Within r2SCAN, hexagonal Y₄InSnC₂ in P6̄m2, No. 187 is found to have a ΔHf of -0.60 eV per atom.
tetragonal Fr₄US₅ in I4, No. 79 was studied in r2SCAN+rVV10, where its ΔHf equals -1.40 eV per atom.
Within r2SCAN+rVV10, triclinic C₆H₅O₄N₃ in P1̄, No. 2 is found to have a ΔHf of -0.10 eV per atom.
KPtGa6 in P4/mmm was studied in PBEsol, where its ΔHf equals -0.32 eV per atom.
orthorhombic In₄Te₃ (tetraindium tritelluride) in Pnnm, No. 58 was studied in LAK (remark: it relaxed far from the starting structure), where its ΔHf equals -0.46 eV per atom. Experiment gives In4Te3 (Pnnm) a formation enthalpy of -0.3487 eV/atom (powder, 298.15 K, bomb calorimetry of the reaction with Te to InTe).
Within MS-PBEl, orthorhombic TiNb₂RuN₂ in Imm2, No. 44 (remark: doubtful: it includes the strain energy of another functional's geometry) is found to have a ΔHf of -0.68 eV per atom.
orthorhombic Co₅Ni in Cmmm, No. 65 was studied in r2SCAN, where its ΔHf equals 0.01 eV per atom.
monoclinic AcAs₅ in P2₁/m, No. 11 was studied in r2SCAN, where its ΔHf equals -0.61 eV per atom.
Within r2SCAN, monoclinic Ba₂AgAu₂ in C2/m, No. 12 is found to have a ΔHf of -0.65 eV per atom.
BeMg3SeTe3 in Cm was studied in vdW-DF3-opt1, where its ΔHf equals -0.80 eV per atom.
Within r2SCAN+rVV10, trigonal Zr₂PtS₃Se₃ in P3m1, No. 156 (remark: doubtful: it includes the strain energy of another functional's geometry) is found to have a ΔHf of -1.29 eV per atom.
K4Zn7Sn6Sb10 in R3c was studied in HSE06, where its ΔHf equals -0.24 eV per atom.